Calculated properties

Crystal & Symmetry & System & Theory & Result & experiment \\
\hline
Ti$_3$Ru$_3$AsP$_2$ & P$\bar{6}$2m & spin-orbit: if heavy & isotropic Eliashberg theory in r2SCAN & superconducting critical temperature T$_c$ from the isotropic Eliashberg equations 10.8 K & - \\
HfTi$_2$N$_3$ & Immm & spin-orbit: if heavy & Eliashberg theory (on r2SCAN's linear response, with PBEsol's spin-orbit correction) & superconducting critical temperature T$_c$ from the isotropic Eliashberg equations 11.5 K; anisotropic Eliashberg T$_c$ (r2SCAN, with any spin-orbit correction) 12.1 K; λ$_e$-ph 0.82; ω$_{log}$ (r2SCAN, with any SOC correction) 26.5 meV; Sommerfeld coefficient γ (r2SCAN, SOC-corrected where applicable) 10.20 mJ/(mol K²); clean-limit London penetration depth (r2SCAN, with any spin-orbit correction) 38 nm & - \\
rock salt ScS & Fm$\bar{3}$m & - & isotropic Eliashberg theory in r2SCAN & superconducting critical temperature T$_c$ from the isotropic Eliashberg equations 8.5 K & superconducting temperature = 4.8 K (by specific heat, on a polycrystal) \\
Ti$_6$N$_5$ & C2/m & - & isotropic Eliashberg theory in r2SCAN & superconducting critical temperature T$_c$ from the isotropic Eliashberg equations 3.1 K & - \\
Sc$_3$TaOs$_4$ & Im$\bar{3}$m & spin-orbit: if heavy & Eliashberg theory (on r2SCAN's linear response, with PBEsol's spin-orbit correction) & superconducting critical temperature T$_c$ from the isotropic Eliashberg equations 0.0 K; anisotropic Eliashberg T$_c$ (r2SCAN, with any spin-orbit correction) 0.0 K; λ$_e$-ph 0.35; ω$_{log}$ (r2SCAN, with any SOC correction) 18.6 meV; Sommerfeld coefficient γ (r2SCAN, SOC-corrected where applicable) 19.07 mJ/(mol K²); electron–phonon coupling constant times mean square phonon energy (r2SCAN, including any spin–orbit correction) 175 meV² & - \\
Ti2C & Fd-3m & - & isotropic Eliashberg theory in r2SCAN & superconducting critical temperature T$_c$ from the isotropic Eliashberg equations 0.0 K & - \\